Computed values

ZrNiP (zirconium nickel phosphide) (space group P63/mmc) by r2SCAN => bulk modulus 186 GPa
rock-salt BaPo by r2SCAN+rVV10 => bulk modulus 29 GPa
Ta3C2 (space group R-3m) by r2SCAN => bulk modulus 292 GPa
LaAu3Si2 (lanthanum gold silicide) (space group C2/m) by r2SCAN => bulk modulus 97 GPa
BaIn6Sn (space group P4/mmm) by r2SCAN => bulk modulus 40 GPa
C7H7BrN2O (space group P-1) by r2SCAN+rVV10 => bulk modulus 14 GPa
Zr2PdGa2 (space group P4/mbm) by r2SCAN => bulk modulus 136 GPa
Eu-Cd-Pb compound EuCdPb (space group P63mc) by r2SCAN => bulk modulus 41 GPa
MgCu2GeTe4 (space group I-42m) by PET-OMAD-S (machine-learned potential) => bulk modulus 49 GPa
BaCu2GeS4 (space group P3121) by r2SCAN => bulk modulus 63 GPa
In4Al2PAs5 (space group P3m1) by PBEsol => bulk modulus 62 GPa
BaAl2C2 (barium aluminum carbide) (space group I4/mmm) by r2SCAN => bulk modulus 96 GPa
Ag2HgSnSe3S (space group P1) by r2SCAN+rVV10 => bulk modulus 38 GPa
NiSe (nickel selenide) (space group R-3m) by r2SCAN+rVV10 => bulk modulus 46 GPa
La3Rh2Cu2Si4 (space group Immm) by r2SCAN => bulk modulus 112 GPa
TaTiWSi6 (tantalum titanium tungsten silicide) (space group Fmm2) by PBEsol => bulk modulus 190 GPa
C12H10Li2N4O10 (space group P21/m) by r2SCAN+rVV10 => bulk modulus 31 GPa
Ba6Ru2ON6 (space group R-3) by r2SCAN => bulk modulus 58 GPa
MoWO5 (molybdenum tungsten oxide) (space group Amm2) by MACE-MPA-0 (machine-learned potential) => bulk modulus 160 GPa
La2PtAs2 (lanthanum platinum arsenide) (space group P63/mmc) by r2SCAN+rVV10 => bulk modulus 95 GPa
K3SnOF5 (space group P21) by r2SCAN => bulk modulus 38 GPa
LiSrHf7O16 (lithium strontium hafnium oxide) (space group P1) by PBEsol => bulk modulus 166 GPa
CsMg4SbAs2 (space group P4/mmm) by PBEsol => bulk modulus 26 GPa
Rb2CrBr4 (rubidium chromium bromide) (space group I4/mmm) by PET-OMat-S (machine-learned potential) => bulk modulus 16 GPa
AlVO4 (aluminum vanadium oxide) (space group F-43m) by PBEsol => bulk modulus 97 GPa
CuMnO2 (copper manganese oxide) (space group C2/m) by PBEsol, Reuss's bound, as under hydrostatic pressure => bulk modulus 102 GPa [experiment: bulk modulus = 116 GPa (monoclinic distorted delafossite, powder, synchrotron XRD in diamond anvil cell)]
Ca2InGe2 (calcium indium germanide) (space group P4/mbm) by r2SCAN => bulk modulus 52 GPa
Sr2Ga2SiO7 (space group P21) by r2SCAN => bulk modulus 99 GPa
Y2NiRh3 (space group R-3m) by r2SCAN => bulk modulus 157 GPa
Sc3Ti (space group P63/mmc) by r2SCAN => bulk modulus 62 GPa
Pt2Cu3 (space group I4/mmm) by SevenNet-0 (machine-learned potential) => bulk modulus 171 GPa
Y4MgRuZn2 (space group R-3m) by r2SCAN => bulk modulus 67 GPa